Calculated properties

compound & space group & system & experiment & method & cell volume per atom [Å^3/atom] \\
\hline
Ag12Au3In & P4/mmm & - & - & r²SCAN & 18 \\
Co3 Ni4 Zr2 & Fmmm & - & - & r²SCAN & 13 \\
Cd1 F5 Pu1 & C2/c & - & - & r2SCAN+U & 18 \\
C1 Si5 Sn2 & Cmm2 & - & - & LDA & 20 \\
Ce1 Hf3 N4 & R-3m & - & - & r²SCAN & 13 \\
C$_{12}$H$_{12}$F$_8$I$_2$N$_2$ & P2$_1$/c & - & - & r2SCAN+rVV10 & 11 \\
Ba1 K2 Mn1 O8 V2 & P-3m1 & - & volume 15.02 Å³/atom (293 K, diffraction) & PET-OMat-S (machine-learned potential) & 16 \\
Cl4 Cs1 Li1 Pb1 & P2$_1$/m & - & - & r2SCAN+rVV10 & 28 \\
Ag1 Au3 Pd6 Sn2 & Cm & - & - & WC & 16 \\
Ag1 Al6 La2 Si4 & R-3m & - & - & r²SCAN & 21 \\
Cs2CuCl4 & Pnma & - & volume 32.85 Å³/atom (diffraction) & PBE0 & 35 \\
Y2Co & C2/m & - & - & r²SCAN & 25 \\
ThRh3 & Pm-3m & - & volume 18.17 Å³/atom (diffraction) & r²SCAN & 17 \\
Na2 Pb1 Tc1 & P4/nmm & - & - & r²SCAN & 25 \\
ordered Sr$_{0.5}$Ca$_{0.5}$Pd$_5$ & Pmmm & - & - & r²SCAN & 18 \\
ordered AlP$_{0.5}$Sb$_{0.5}$ & R3m & -3% biaxial strain in the (10-10) plane & - & PET-OMAD-S+D3(BJ) (machine-learned potential) & 23 \\